First-principles data

Formula, Symmetry, Case, expt., Theory, Result
Co2FeGa, Fm-3m, -, a = 5.737 Å (L2_1), DFT (LDA), lattice constant a 5.571 Å
AgCuHgSiS4, "I-4, #82", "selenium incorporated on the sulfur sublattice, 1 in 16", -, DFT-r2SCAN, lattice constant a 5.594 Å; lattice constant c 10.68 Å; mean distance from the doped site to its 4 nearest neighbours 2.503 Å; change in volume per atom 0.985 %
TiTaCo2Al4, "P4mm, #99", "hafnium incorporated on the tantalum sublattice, 1 in 4", -, DFT-r2SCAN, lattice constant a 3.851 Å; lattice constant c 7.838 Å; mean distance from the doped site to its 12 nearest neighbours 2.786 Å; change in volume per atom 0.990 %
LuNiSi3, "Cmmm, #65", -, -, vdW-DF2, lattice constant a 3.996 Å; lattice constant b 21.119 Å; lattice constant c 4.007 Å
Tl5BiSe4, "C2/m, #12", -, -, DFT-HSE06, lattice constant a 19.04 Å; lattice constant b 4.306 Å; lattice constant c 8.663 Å; density 7.715 g/cm³; mean distance to the nearest neighbour 2.992 Å; β of the conventional cell 110.4 °
Pb3SnSe3Te, "Amm2, #38", -, -, DFT-r2SCAN, lattice constant a 4.404 Å; lattice constant b 12.48 Å; lattice constant c 8.810 Å; density 7.580 g/cm³; mean distance to the nearest neighbour 3.067 Å; shortest distance from Sn to its first shell of neighbours 3.012 Å
L12 ThRh3, -, -, a = 4.148 Å (L1_2), DFT-HSE06, lattice constant a 4.079 Å
gamma-Y2Si2O7, P21/c, "B substituting for Si, 1 in 8", -, DFT-r2SCAN, lattice constant a 4.665 Å; lattice constant b 10.82 Å; lattice constant c 5.572 Å; mean distance from the doped site to its 4 nearest neighbours 1.477 Å; change in volume per atom -1.412 %
Sc4O, "C2/c, #15", "lutetium incorporated on the scandium sublattice (14-fold site), 1 in 24", -, DFT-r2SCAN, lattice constant a 6.508 Å; lattice constant b 11.52 Å; lattice constant c 5.216 Å; mean distance from the doped site to its 2 nearest neighbours 2.325 Å; change in volume per atom 0.729 %
PdCrO2, "R-3m, #166", -, "a = 2.923, c = 18.093 Å (delafossite, 300 K, hexagonal setting, synchrotron X-ray powder diffraction)", optB88-vdW, lattice constant a 2.914 Å; lattice constant c 18.361 Å
Sn6Si3C, "I-4m2, #119", at 2 GPa, -, DFT-r2SCAN, lattice constant a 4.086 Å; lattice constant c 30.39 Å; density 5.293 g/cm³; mean distance to the nearest neighbour 2.472 Å; shortest distance from Si to its first shell of neighbours 2.403 Å; longest distance from Si to its first shell of neighbours 2.558 Å
CuSe2Br6, P-1, at 1 GPa, -, r2SCAN+D3(BJ), lattice constant a 3.982 Å; lattice constant b 7.576 Å; lattice constant c 8.692 Å; density 4.689 g/cm³; mean distance to the nearest neighbour 2.355 Å; mean distance from the Cu site to its 4 nearest neighbours 2.423 Å
hexagonal delafossite YCuO2, -, -4.5% biaxial strain in the (0001) plane, "unstrained YCuO2 (P63/mmc): a = 3.522, c = 11.42 Å (powder)", DFT-HSE06, lattice constant a 3.364 Å; lattice constant c 11.73 Å; density 5.331 g/cm³; mean distance to the nearest neighbour 1.931 Å; shortest distance from Cu to its first shell of neighbours 1.831 Å; longest distance from Cu to its first shell of neighbours 1.831 Å
Ag5SbS4, Cmc21, "Mg substituting for Sb, 1 in 4", -, DFT-r2SCAN, lattice constant a 7.773 Å; lattice constant b 12.57 Å; lattice constant c 8.689 Å; mean distance from the doped site to its 3 nearest neighbours 2.364 Å; change in volume per atom -0.091 %
C6H5NO3, "P21/m, #11", at 1 GPa, -, r2SCAN+D3(BJ), lattice constant a 6.679 Å; lattice constant b 5.715 Å; lattice constant c 7.692 Å; density 1.705 g/cm³; mean distance to the nearest neighbour 1.143 Å
monoclinic FeNbO4, "P2/c, #13", +2% biaxial strain in the (001) plane, "FeNbO4 (monoclinic, ordered wolframite type, P2/c): a = 4.65, b = 5.616, c = 4.996 Å (powder, 300 K, XRD Rietveld refinement, on the paper's own axes)", DFT-r2SCAN, lattice constant a 4.753 Å; lattice constant b 5.742 Å; lattice constant c 4.896 Å; density 5.288 g/cm³; mean distance to the nearest neighbour 1.927 Å; shortest distance from Nb to its first shell of neighbours 1.888 Å
post-perovskite Fe2O3, Cmcm, -1.6% biaxial strain in the (001) plane, unstrained Fe2O3 (R-3c): density = 5.12 g/cm³ (given as specific gravity), DFT-r2SCAN, lattice constant a 2.788 Å; lattice constant b 9.253 Å; lattice constant c 7.366 Å; density 5.582 g/cm³; mean distance to the nearest neighbour 1.987 Å; shortest distance from Fe to its first shell of neighbours 1.986 Å
ordered W0.25Mo0.75S0.5Se1.5, "Pm, #6", -, -, r2SCAN+rVV10, lattice constant a 5.659 Å; lattice constant b 3.270 Å; lattice constant c 13.00 Å
Ti2In2N, "R-3m, #166", -, -, DFT-r2SCAN, lattice constant a 3.131 Å; lattice constant c 29.06 Å; density 6.852 g/cm³; mean distance to the nearest neighbour 2.395 Å
alpha-CoI2, "P-3m1, #164", -, "a = 3.96, c = 6.65 Å (CdI2 type)", HSEsol, lattice constant a 4.005 Å; lattice constant c 6.823 Å
Na2SnTeO6, "R3, #146", +1% uniaxial strain along [0001], -, DFT-r2SCAN, lattice constant a 5.337 Å; lattice constant c 15.96 Å; density 4.915 g/cm³; mean distance to the nearest neighbour 2.028 Å; shortest distance from Te to its first shell of neighbours 1.930 Å; longest distance from Te to its first shell of neighbours 1.956 Å
CaLaYAg, "P4mm, #99", -, -, DFT-PBEsol, lattice constant a 3.616 Å; lattice constant c 8.984 Å; density 5.311 g/cm³; mean distance to the nearest neighbour 3.214 Å
CeCoIn5, "P4/mmm, #123", -, "a = 4.613, c = 7.551 Å (time-of-flight neutron powder diffraction)", vdW-DF3-opt2, lattice constant a 4.591 Å; lattice constant c 7.504 Å
ordered GaSn0.5Ge0.5S3, "Fdd2, #43", -, "a = 7.229, b = 45.366, c = 11.607 Å (298 K, diffraction, on the paper's own axes)", DFT-HSE06, lattice constant a 7.241 Å; lattice constant b 45.701 Å; lattice constant c 12.006 Å
LiBaB9O15, "R-3c, #167", -, "a = 10.964, c = 17.033 Å (293 K, diffraction)", rVV10, lattice constant a 11.055 Å; lattice constant c 17.135 Å
cubic CaGeO3 perovskite, -, -, "CaGeO3 (perovskite, Pnma): density = 5.17 g/cm³", DFT-r2SCAN, lattice constant a 3.733 Å; density 5.131 g/cm³; mean distance to the nearest neighbour 2.021 Å; mean distance from Ge to its 6 nearest neighbours 1.866 Å
CaNi3Al2, "P6/mmm, #191", -, -, DFT-r2SCAN, lattice constant a 5.242 Å; lattice constant c 3.753 Å
BaRh2AsP, "I4mm, #107", -, -, DFT-r2SCAN, lattice constant a 3.987 Å; lattice constant c 12.96 Å; density 7.239 g/cm³; mean distance to the nearest neighbour 2.569 Å
Ni31Si12, "P321, #150", -, "a = 6.667, c = 12.277 Å (γ, Ni31Si12 type)", optB88-vdW, lattice constant a 6.676 Å; lattice constant c 12.314 Å
In2S3, "R-3c, #167", +0.5% uniaxial strain along [11-20], "unstrained In2S3 (R-3c): a = 6.561, c = 17.57 Å (diffraction); unstrained In2S3 (β, I41/amd): density = 4.61 g/cm³", DFT-HSE06, lattice constant a 6.582 Å; lattice constant c 17.64 Å; density 4.886 g/cm³; mean distance to the nearest neighbour 2.558 Å; shortest distance from In to its first shell of neighbours 2.557 Å; longest distance from In to its first shell of neighbours 2.715 Å
Mo6AlSi, "Pm-3, #200", -, -, DFT-r2SCAN, lattice constant a 4.915 Å; density 8.822 g/cm³; mean distance to the nearest neighbour 2.515 Å
Gd2Si2O7, C2/m, -0.75% biaxial strain in the (100) plane, "unstrained Gd2Si2O7 (type E (orthorhombic), Pna21): density = 5.51 g/cm³ (powder, X-ray density)", DFT-PBEsol, lattice constant a 6.982 Å; lattice constant b 9.016 Å; lattice constant c 4.714 Å; density 5.506 g/cm³; mean distance to the nearest neighbour 1.750 Å; shortest distance from O to its first shell of neighbours 1.628 Å